Simulation summary

Q: What does DFT (r2SCAN) give for wurtzite AlN (uniaxial strain ε = +2% along [0001])?
A: The lattice constant a is 3.094 Å, the lattice constant c is 5.075 Å, the density is 3.236 g/cm³, the mean distance to the nearest neighbour is 1.891 Å, the shortest distance from N to its first shell of neighbours is 1.891 Å and the longest distance from N to its first shell of neighbours is 1.917 Å.
As measured, unstrained AlN (point group 6mm, P63mc) has a density of 3.26 g/cm³. As measured, unstrained AlN (wurtzite, P63mc) has a = 3.11, c = 4.98 Å.

Task: estimate the DFT (r2SCAN) result for CaFe3Si2 (P63/mmc).
Answer: formation energy -0.33 eV/atom

Task: estimate the DFT (r2SCAN) result for hexagonal Mg₃Bi (P6₃/mmc).
Answer: states at Fermi level with spin-orbit coupling 0.39 per eV per atom

Q: What does DFT (r2SCAN) give for hexagonal ScPo (P6₃/mmc)?
A: The calculated band gap is 0.00 eV.

Q: What does r2SCAN+rVV10 with HSE06 band edges give for an Al atom occupying a Zr lattice site in rhombohedral ordered Hf₀.₇₅Zr₀.₂₅S₂ (R-3m) (Δμ at the growth limit of lowest defect ΔHf)?
A: The formation energy with Fermi level at valence band top (charge +1) is 1.50 eV, the formation energy with Fermi level at valence band top (charge 0) is 1.66 eV and the formation energy with Fermi level at valence band top (charge -1) is 1.85 eV.

Q: What does PET-OMat-S (machine-learned potential) give for Ti2Nb2RuAl7 (Imm2)?
A: The shear modulus (Hill average) is 67.02 GPa, the Young's modulus (Hill average) is 171.5 GPa, the Poisson's ratio (Hill average) is 0.280, the longitudinal speed of sound in a polycrystal is 6.625 km/s, the transverse speed of sound in a polycrystal is 3.663 km/s and the elastic Debye temperature is 483.9 K.

Task: estimate the DFT (r2SCAN) result for rhombohedral La₃YNi₈ (R3m).
Answer: electrons per atom (filled shells, Ni 3d) 8.8 and band centre from the Fermi level (filled shells, Ni 3d) -1.92 eV

Task: estimate the HSE06+SOC result for holes in the valence band of β-Y₂Si₂O₇ (C2/m).
Answer: Seebeck coefficient at 900 K (doping 1e+18 per cm³) 838 μV/K, Seebeck coefficient at 900 K (doping 1e+19 per cm³) 640 μV/K, Seebeck coefficient at 900 K (doping 1e+20 per cm³) 442 μV/K and Seebeck coefficient at 900 K (doping 1e+21 per cm³) 247 μV/K

Q: What does DFT (r2SCAN) give for tetragonal Pd₁₂CuAl₃ (P4/mmm)?
A: The plasma frequency is 4.09 eV, the rms Fermi velocity is 3.40 ×10⁵ m/s, the resistivity times mean free path is 12.2 ×10⁻¹⁶ Ω m², the lowest plasma frequency is 3.66 eV, the highest plasma frequency is 4.30 eV and the resistivity times mean free path along best axis is 11.1 ×10⁻¹⁶ Ω m².

Task: estimate the HSE06+SOC result for PbS (Cmcm).
Answer: undoped conductivity over relaxation time (a, 600 K) 3.1e-05 ×10¹⁸ per Ω m s, undoped conductivity over relaxation time (a, 900 K) 0.0045 ×10¹⁸ per Ω m s, undoped conductivity over relaxation time (b, 900 K) 0.0039 ×10¹⁸ per Ω m s, undoped conductivity over relaxation time (c, 600 K) 3.1e-05 ×10¹⁸ per Ω m s and undoped conductivity over relaxation time (c, 900 K) 0.0044 ×10¹⁸ per Ω m s

Task: estimate the r2SCAN shifted to the HSE06 gap result for monoclinic BaSnO₃ (C2/c).
Answer: refractive index at long wavelengths 1.88, electronic permittivity 3.52, refractive index at 589 nm 1.91, birefringence at long wavelengths 0.042, birefringence at 589 nm 0.045 and Abbe number 36
As measured, BaSnO3 (cubic perovskite, Pm-3m) has a refractive index of 1.94 (single crystal, at 1000 nm) and an electronic permittivity of 4.3 (single crystal, 300 K, spectroscopic ellipsometry).

Q: What does DFT (r2SCAN) give for rhombohedral LaY₂Ir₉ (R-3m)?
A: The calculated band gap is 0.00 eV.

Q: What does DFT (r2SCAN) give for monoclinic CsCaPO₄ (P2₁/m)?
A: The energy above hull is 0.0 meV/atom, the cohesive energy is 5.35 eV/atom and the density is 3.70 g/cm³.

Q: What does r2SCAN+rVV10 shifted to the HSE06 gap give for monoclinic Se₂S (C2)?
A: The calculated onset above band gap is 0.22 eV, the onset of direct absorption at 10 per μm is 2.46 eV, the direct absorption at 589 nm is 0.00 per μm and the efficiency of an ideal solar cell 0.5 μm thick by direct absorption is 15.3 %.

Task: estimate the DD-PBE0 result for tetragonal NaBiF₄ (P4/mmm).
Answer: calculated smallest direct gap 8.293 eV

Task: estimate the DFT (r2SCAN) result for Sc2PdPt9 (P4/mmm).
Answer: mean Bader charge (Sc) 1.72 e, mean Bader charge (Pd) 0.15 e and mean Bader charge (Pt) -0.40 e

Task: estimate the r2SCAN+rVV10 result for CaInSnBi (Pmmm).
Answer: states at Fermi level with spin-orbit coupling 0.46 per eV per atom

Task: estimate the r2SCAN+SOC result for holes in the valence band of orthorhombic LuAlO₃ (Imma).
Answer: Seebeck coefficient at 900 K (doping 1e+18 per cm³) 827 μV/K, Seebeck coefficient at 900 K (doping 1e+19 per cm³) 628 μV/K, Seebeck coefficient at 900 K (doping 1e+20 per cm³) 431 μV/K and Seebeck coefficient at 900 K (doping 1e+21 per cm³) 239 μV/K

Task: estimate the r2SCAN+rVV10 result for monoclinic AlSe (C2/m) (temp. 300 K).
Answer: cubic forces at classical thermal displacements percent of harmonic 17, four phonon percent of heat carrying phonons scattering 7 and tunnelling percent of conductivity 1

Task: estimate the DFT (r2SCAN) result for hexagonal ScIr₃B₃ (P6₃/m).
Answer: electrons per atom (filled shells, Sc 3d) 1.9, band centre from the Fermi level (filled shells, Sc 3d) -3.58 eV, electrons per atom (filled shells, Ir 5d) 7.9, band centre from the Fermi level (filled shells, Ir 5d) -3.65 eV, electrons per atom (filled shells, B 2p) 2.5 and band centre from the Fermi level (filled shells, B 2p) -5.04 eV

Q: What does r2SCAN+SOC give for MnGeON (P4/nmm)?
A: The magnetic anisotropy constant is 1.45 MJ/m³ and the magnetic anisotropy energy is 0.49 meV per magnetic atom.

Q: What does HSE06+D3 give for triclinic C₁₀H₁₂N₂O₈S₂ (P-1) (biaxially strained by +2% in the (001) plane)?
A: The volume is 10.5 Å³/atom.
Experimentally, unstrained C10H12N2O8S2 (P-1) has a volume of 10.53 Å³/atom (diffraction).

Task: estimate the r2SCAN+rVV10 result for a-Hf₀.₆₇Al₀.₃₃O₁.₄₇N₀.₂₄ (remark: a learned potential made the glass).
Answer: harmonic heat capacity (500 K) 0.381 J/(g K) and harmonic heat capacity (600 K) 0.396 J/(g K)

Q: What does r2SCAN+rVV10 give for triclinic C₂₄H₁₆FeN₁₀Se₂ (P-1)?
A: The electron density of states mass is 3.9 m_e, the effective density of conduction states at 300 K is 1.9e+20 per cm³, the distance to the next conduction band is 0.26 eV, the hole mass is 7.3 m_e, the hole density of states mass is 9.7 m_e and the effective density of valence states at 300 K is 7.6e+20 per cm³.